MnAlCr2Se6 in R3 by r²SCAN -> isochoric molar heat capacity at 50 K 67 J/(mol K), isochoric molar heat capacity at 100 K 155 J/(mol K), isochoric molar heat capacity at 200 K 218 J/(mol K), isochoric molar heat capacity at 298 K 234 J/(mol K), isochoric molar heat capacity at 600 K 246 J/(mol K), isochoric molar heat capacity at 1000 K 248 J/(mol K)
SrLiSb in Pnma by r2SCAN+rVV10 -> isochoric molar heat capacity at 50 K 27.9 J/(mol K), isochoric molar heat capacity at 100 K 48.9 J/(mol K), isochoric molar heat capacity at 200 K 64.8 J/(mol K), isochoric molar heat capacity at 298 K 69.9 J/(mol K), isochoric molar heat capacity at 600 K 73.5 J/(mol K), isochoric molar heat capacity at 1000 K 74.4 J/(mol K)
ZrS3 in P21/m by r2SCAN+rVV10 -> isochoric molar heat capacity at 50 K 16.8 J/(mol K), isochoric molar heat capacity at 100 K 46.0 J/(mol K), isochoric molar heat capacity at 200 K 76.8 J/(mol K), isochoric molar heat capacity at 298 K 88.0 J/(mol K), isochoric molar heat capacity at 600 K 96.4 J/(mol K), isochoric molar heat capacity at 1000 K 98.4 J/(mol K)
NaSH in P21/m by r²SCAN -> isochoric molar heat capacity at 50 K 18.6 J/(mol K), isochoric molar heat capacity at 100 K 38.4 J/(mol K), isochoric molar heat capacity at 200 K 54.0 J/(mol K), isochoric molar heat capacity at 298 K 59.7 J/(mol K), isochoric molar heat capacity at 600 K 65.1 J/(mol K), isochoric molar heat capacity at 1000 K 68.7 J/(mol K)
IrSrO4 in Pbcm by r²SCAN -> isochoric molar heat capacity at 50 K 21.0 J/(mol K), isochoric molar heat capacity at 100 K 52.2 J/(mol K), isochoric molar heat capacity at 200 K 94.2 J/(mol K), isochoric molar heat capacity at 298 K 116.4 J/(mol K), isochoric molar heat capacity at 600 K 139.2 J/(mol K), isochoric molar heat capacity at 1000 K 145.8 J/(mol K)
Nd3Si2O8Cl in C2/c by r²SCAN -> isochoric molar heat capacity at 50 K 49 J/(mol K), isochoric molar heat capacity at 100 K 119 J/(mol K), isochoric molar heat capacity at 200 K 206 J/(mol K), isochoric molar heat capacity at 298 K 255 J/(mol K), isochoric molar heat capacity at 600 K 315 J/(mol K), isochoric molar heat capacity at 1000 K 336 J/(mol K)
andradite (Fe2Ca3Si3O12) by r2SCAN+U -> isochoric molar heat capacity at 50 K 24 J/(mol K), isochoric molar heat capacity at 100 K 110 J/(mol K), isochoric molar heat capacity at 200 K 260 J/(mol K), isochoric molar heat capacity at 298 K 346 J/(mol K), isochoric molar heat capacity at 600 K 446 J/(mol K), isochoric molar heat capacity at 1000 K 478 J/(mol K); vs observed: heat capacity = 351.8 J/(mol K) (298.15 K, evaluated compilation)
β′-MoO3 by r²SCAN -> isochoric molar heat capacity at 50 K 10.4 J/(mol K), isochoric molar heat capacity at 100 K 30.4 J/(mol K), isochoric molar heat capacity at 200 K 57.6 J/(mol K), isochoric molar heat capacity at 298 K 72.4 J/(mol K), isochoric molar heat capacity at 600 K 90.0 J/(mol K), isochoric molar heat capacity at 1000 K 96.0 J/(mol K); vs observed: MoO3 (Pnma): heat capacity = 74.98 J/(mol K) (298 K)